First-principles data

compound; space group; system; theory; remark; result; measured
triclinic CsRuClO6; P-1; -; DFT-r2SCAN; -; volume 20.0 Å³/atom; -
rhombohedral scandium sesquioxide(10-11) surface; R-3c; top layer O, then Sc, from the bulk band edges; DFT-r2SCAN; -; surface electron affinity 1.91 eV; -
orthorhombic Cu2SiTe3; Cmc2_1; -; DFT-r2SCAN; doubtful; "mean electronic relative permittivity 12.56; long-wavelength refractive index (mean over directions) 3.545"; -
trigonal B3GaP4; P3m1; -; DFT-PBEsol; -; lowest optical phonon at the zone centre (negative if imaginary) 90.70 cm⁻¹; -
monoclinic AlPoBr; P2_1/c; at T = 300 K; r²SCAN+rVV10; -; "median speed (heat carriers along the best direction) 1.1 km/s; median lifetime (heat carriers along the best direction) 9.6 ps"; -
monoclinic GeAs2O4; P2_1/c; native As interstitial (As_i); DD-RSH-CAM; -; "transition level above valence band (+3/+2) 1.26 eV; transition level below conduction band (+3/+2) 3.74 eV; transition level above valence band (0/-1) 2.31 eV; transition level below conduction band (0/-1) 2.69 eV; transition level above valence band (-1/-3) 3.35 eV; transition level below conduction band (-1/-3) 1.65 eV"; -
hexagonal titanium cobalt phosphide TiCo6P4; P-6m2; -; DFT-r2SCAN; -; mean interband ε2 from 800 to 2500 nm 29; -
trigonal potassium terbium magnesium bromide KTbMgBr6; P-31c; -; DFT-HSE06; 4f levels left out; calculated band gap 5.53 eV; -
monoclinic CaH4I2O10·4H2O; C2/c; -; r²SCAN+rVV10; -; "energy above hull 39 meV/atom; cohesive energy 3.52 eV/atom; density 3.32 g/cm³; formation energy with spin-orbit coupling -0.997 eV/atom"; -
monoclinic zirconium tungsten vanadium carbide ZrWV2C4; C2/m; -; DFT-r2SCAN; -; "density of states within about 0.2 eV of the Fermi level 0.409 states/eV per atom; shear modulus (Hill average) 191.2 GPa; Young's modulus (Hill average) 468.6 GPa; Poisson's ratio (Hill average) 0.225; longitudinal speed of sound in a polycrystal 7.928 km/s; transverse speed of sound in a polycrystal 4.721 km/s"; -
orthorhombic zinc vanadium oxide ZnV3O8; Iba2; at T = 300 K; r²SCAN+U; -; "lattice thermal conductivity 2.0 W/(m K); isotopically pure lattice thermal conductivity 2.1 W/(m K); lattice thermal conductivity in 100 nm grains 1.7 W/(m K); lattice thermal diffusivity 0.84 mm²/s; isochoric heat capacity 2.45 MJ/(m³ K); heat capacity weighted anharmonic linewidth percent of frequency 2.7"; -
a-TiO (atomic ratio Ti:O = 33.3:66.7); -; Au interstitial defect (Au_i); DFT-HSE06; "this method failed its lab check; a learned potential made the glass"; "standard deviation over sites of the transition level above valence band (+3/+2) 0.26 eV; standard deviation over sites of the transition level above valence band (+2/+1) 0.41 eV; standard deviation over sites of the transition level above valence band (+3/+1) 0.30 eV"; -
L12-ordered Au3Cu; -; -; DFT-r2SCAN; -; "lattice constant a 4.010 Å; density 16.85 g/cm³; mean distance to the nearest neighbour 2.836 Å; mean distance from Au to its 12 nearest neighbours 2.836 Å"; a = 3.965 Å (diffraction)
Pd2Au3Ga2; C2/m; -; DFT-r2SCAN; -; resistivity times mean free path along worst axis 16.2 ×10⁻¹⁶ Ω m²; -
trigonal ZrMoSe3Te; P3m1; P-for-Se substitution (P_Se) (site 3 of 3), 1-in-12 replacement; r²SCAN+rVV10; -; "lattice constant a 3.507 Å; lattice constant c 13.46 Å; mean distance from the doped site to its 3 nearest neighbours 2.488 Å; change in volume per atom -0.591 %"; -
tetragonal Rh-Co-Ir compound RhCo2Ir9; P4/mmm; -; v2-sregTM; -; density of states within about 0.4 eV of the Fermi level 1.264 states/eV per atom; -